1. MgPd2Sn (P4/mmm): r2SCAN meta-GGA net magnetic moment 0.00 μB per atom
2. HgIBr (mercuric bromoiodide) (Pna2_1): r2SCAN+rVV10 net magnetic moment 0.00 μB per atom
3. NiSn2 (Pa-3): DFT (PBE) net magnetic moment 0.00 μB per atom
4. ScNi2Al5 (I4/mmm): r2SCAN meta-GGA net magnetic moment 0.00 μB per atom
5. CsNa2Li2Cl5 (Amm2): r2SCAN meta-GGA net magnetic moment 0.00 μB per atom
6. CoPd8 (I4/mmm): r2SCAN meta-GGA net magnetic moment 0.52 μB per atom
7. Li7PbSi2 (Cmmm): r2SCAN meta-GGA net magnetic moment 0.00 μB per atom
8. Cs7Sr17I39 (P1): r2SCAN+rVV10 net magnetic moment 0.00 μB per atom
9. Ge2I3Br (R-3m): r2SCAN+rVV10 net magnetic moment 0.00 μB per atom
10. NiFe2O4 (diiron nickel tetraoxide) (R3m): r2SCAN+U net magnetic moment 0.71 μB per atom [experiment: NiFe2O4 (inverse spinel, Fd-3m): saturation moment per atom 0.343 μB (0 K)]
11. Lu2RhPd (Fm-3m): r2SCAN meta-GGA net magnetic moment 0.00 μB per atom
12. GdF3 (Fm-3m): r2SCAN meta-GGA (remark: the magnetic order is undecided) net magnetic moment 1.75 μB per atom [experiment: GdF3 (Pnma): saturation moment per atom 1.75 μB (powder, 2 K, VSM magnetometry)]
13. NaPaF6 (P4_2/m): r2SCAN meta-GGA net magnetic moment 0.00 μB per atom
14. anatase-type zirconium(IV) oxide: r2SCAN meta-GGA net magnetic moment 0.00 μB per atom
15. AgHg2GaTe4 (Cm): HSE06+D3 net magnetic moment 0.00 μB per atom
16. LiCa2Ag2 (Immm): DFT (PBEsol) net magnetic moment 0.00 μB per atom